[PBEsol] CoAlSi [P21/m], at 6 GPa (remark: without LO-TO splitting): highest optical phonon frequency at Γ = 486 cm^-1
[PBEsol] hexagonal NaRbS [P-6m2, no. 187] (remark: without LO-TO splitting): highest optical phonon frequency at Γ = 260 cm^-1
[PBEsol] chalcopyrite cadmium germanium phosphide, +1% biaxial strain in the (001) plane, other dimensions held (remark: without LO-TO splitting): highest optical phonon frequency at Γ = 367 cm^-1
[r²SCAN] brownmillerite Sr2In2O5 [Ima2] (remark: without LO-TO splitting): highest optical phonon frequency at Γ = 688 cm^-1
[rVV10] Ge3O4 [P21/c], +1.5% uniaxial strain along [001] (remark: without LO-TO splitting): highest optical phonon frequency at Γ = 706 cm^-1
[PET-OMat-S (machine-learned potential)] Pt4HgCu5 [P4/mmm] (remark: without LO-TO splitting): highest optical phonon frequency at Γ = 218 cm^-1
[r²SCAN] Cd3Sn2SeTe4 [I4mm] (remark: without LO-TO splitting): highest optical phonon frequency at Γ = 151 cm^-1
[r²SCAN] tetragonal Mn3Sr2Sb2O2 [I4/mmm, no. 139] (remark: without LO-TO splitting): highest optical phonon frequency at Γ = 408 cm^-1
[SevenNet-l3i5 (machine-learned potential)] alpha-calcium fluoride, +1.12% shear strain between [110] and [001] (remark: without LO-TO splitting): highest optical phonon frequency at Γ = 303 cm^-1; vs expt.: unstrained CaF2 (fluorite, Fm-3m): highest zone-centre phonon 323 cm⁻¹ (single crystal, 300 K, Raman spectroscopy)
[r2SCAN+U] triclinic Er2CoS2O14Te2 [P-1, no. 2] (remark: without LO-TO splitting): highest optical phonon frequency at Γ = 1160 cm^-1
[PET-OMAD-S (machine-learned potential)] cubic W4TiSc [F-43m, no. 216] (remark: without LO-TO splitting): highest optical phonon frequency at Γ = 282 cm^-1
[HSE06] hexagonal Hg2U [P6/mmm, no. 191] (remark: doubtful; without LO-TO splitting): highest optical phonon frequency at Γ = 110 cm^-1